fcc NbH2 by DFT (LDA) => density of states within about 0.2 eV of the Fermi level 0.321 states/eV per atom, mean Fermi velocity 5.465 10⁵ m/s, shear modulus (Hill average) 82.81 GPa, Young's modulus (Hill average) 218.3 GPa, elastic constant C11 297.8 GPa, elastic constant C12 151.4 GPa
Ti2CsOTe2 (P4/mmm, no. 123), double counting: fixed, kelvin: 600 by PBEsol+DMFT at 600 K with a fixed double counting => magnetic ions' share of the states at the poorer edge of the gap by DMFT, taken as 0 if there is no gap or a wide band sets it 0.0 %
U3TaSb5 (P63/mcm) by r²SCAN+rVV10 (remark: the magnetic order is undecided) => largest atomic moment 2.57 μB, magnetisation 0.16 T, size of the spin polarisation at Fermi level 12 %, lead of parallel spins over the best other order -3 meV per magnetic atom
InMgSc(010) surface (Cmmm, no. 65) by DFT (r2SCAN) => surface energy 0.90 J/m2
InTeO3F (P21/c, no. 14) by r²SCAN+rVV10 => net magnetic moment 0.00 μB/atom
CaO4 (P42/mnm, no. 136) by DFT (r2SCAN) => largest atomic moment 0.32 μB, magnetisation 0.00 T, lead of parallel spins over the best other order -1 meV per magnetic atom
AlCd3 (P4/mmm, no. 123) by DFT (PBE) (remark: doubtful; without LO-TO splitting) => highest zone-center phonon frequency 189 cm-1
KAlSiO4 (I-4) by hybrid DFT (HSE06) => computed band gap 6.49 eV
rock-salt PbSe (Fm-3m) by DFT (PBE) => volume 30.0 Å³/atom; vs measured: volume 28.67 Å³/atom (298 K, diffraction)
SrV2O6 (C2/m), window: 120 400 by DFT (PBEsol) => strongest Raman line between 120 and 400 cm⁻¹ 144 cm⁻¹, scattering efficiency of the strongest Raman line between 120 and 400 cm⁻¹ 955.9 10⁻⁹ per cm and steradian, scattering efficiency of all the Raman lines between 120 and 400 cm⁻¹, longitudinal ones aside 1866.0 10⁻⁹ per cm and steradian, share of the strongest Raman line between 120 and 400 cm⁻¹ in the area of all above 50 cm⁻¹, longitudinal ones aside 32 %, highest vibration at Γ, without the longitudinal shift 993 cm⁻¹
Cs2TeI6 (Fm-3m, no. 225), at 0.5 GPa by DFT (r2SCAN) (remark: without LO-TO splitting) => highest zone-center phonon frequency 160 cm-1
Rh (Fm-3m, no. 225) by WC => computed band gap 0.00 eV; vs measured: band gap 0 eV (a metal, no gap)
MgNa2Si (P63/mmc, no. 194) by DFT (PBE) => net magnetic moment 0.00 μB/atom
Al2CaSi2 (P-3m1, no. 164) by DFT (PBEsol) => elastic constant C33 96.94 GPa, elastic constant C44 39.42 GPa, Poisson's ratio (Hill average) 0.237, longitudinal speed of sound in a polycrystal 7.036 km/s, transverse speed of sound in a polycrystal 4.130 km/s, elastic Debye temperature 497.5 K; vs measured: Debye temperature 390 K (Al2CaSi2 type, calorimetric, relaxation calorimetry)
AlIn4PAs4 (Imm2, no. 44) by DFT (r2SCAN) => density 5.088 g/cm³, mean distance to the nearest neighbour 2.545 Å, lattice constant a 4.217 Å, lattice constant b 21.20 Å, lattice constant c 5.965 Å, mean distance from In to its 4 nearest neighbours 2.623 Å
CuRb3C4 (R-3m, no. 166) by hybrid DFT (HSE06) => computed least direct gap 4.15 eV, density 2.79 g/cm³, energy above competing phases 322 meV/atom
SnNaAs (P63mc, no. 186) by DFT (r2SCAN) => volume 27.7 Å³/atom
TlRbS (P3m1, no. 156) by hybrid DFT (HSE06) => computed band gap 2.21 eV
hexagonal CdS by DFT (PBE) => elastic constant C33 85.67 GPa, elastic constant C44 14.96 GPa, Poisson's ratio (Hill average) 0.355, longitudinal speed of sound in a polycrystal 4.074 km/s, transverse speed of sound in a polycrystal 1.931 km/s, elastic Debye temperature 218.3 K; vs measured: C33 93.8 GPa (wurtzite, 300 K), C44 15.04 GPa (wurtzite), Poisson's ratio 0.364 (isotropic average of measured elastic constants), longitudinal speed of sound 4.5 km/s (300 K), transverse speed of sound 1.79 km/s, Debye temperature 219 K (wurtzite, 0 K)
HfTiCO (P4/mmm, no. 123) by DFT (PBEsol) => lowest optical phonon at the zone centre (negative if imaginary) 186.7 cm⁻¹, resistivity from phonons at 300 K (in the basal plane) 17.43 μΩ cm, resistivity from phonons at 300 K (along c) 24.23 μΩ cm, electron-phonon coupling constant λ 0.672, electrons' mean free path at 300 K 4.629 nm
ThBeN2 (Cmc21, no. 36) by r²SCAN+rVV10 => formation energy -1.56 eV/atom
LiSr2CuH6 (Pm-3m) by r²SCAN+rVV10 => density 3.93 g/cm³, energy above competing phases 21 meV/atom, cohesive energy 2.87 eV/atom
La2TeI2 (R-3m, no. 166) by rev-vdW-DF2 => formation energy -1.52 eV/atom
HfEuN2 (R-3m, no. 166) by DFT (r2SCAN) => density 10.91 g/cm³, cohesive energy 6.29 eV/atom, states at Fermi level 0.56 per eV per atom
Cu2KAsS4 (I-42m, no. 121) by hybrid DFT (HSE06) => computed band gap 1.80 eV
Cd4KAs3 (R-3m, no. 166) by hybrid DFT (HSE06) => computed least direct gap 0.08 eV
B1 HfN by optB86b-vdW => density of states within about 0.2 eV of the Fermi level 0.306 states/eV per atom, mean Fermi velocity 10.83 10⁵ m/s, Drude plasma energy (mean over directions) 9.200 eV, resistivity times mean free path, ρλ (mean over directions) 6.593 10⁻¹⁶ Ω m²; vs measured: HfN (Fm-3m): plasma energy 7.3 eV (film, 295 K, Drude-Lorentz fit to published optical spectra)
AlNiYb (P-62m, no. 189) by DFT (r2SCAN) => net magnetic moment 0.00 μB/atom
VTiO4 (I-4m2, no. 119), double counting: following, kelvin: 600 by PBEsol+DMFT at 600 K => magnetic ions' share of the states at the poorer edge of the gap by DMFT, taken as 0 if there is no gap or a wide band sets it 0.0 %
HfTiO4 (R-3m) by DFT (PBEsol) => computed smallest direct gap 1.816 eV
SrNi2O5 (C2/c) by r²SCAN+rVV10 => net magnetic moment 0.00 μB/atom
In2SiSe3 (P-1, no. 2) by r²SCAN+rVV10 => net magnetic moment 0.00 μB/atom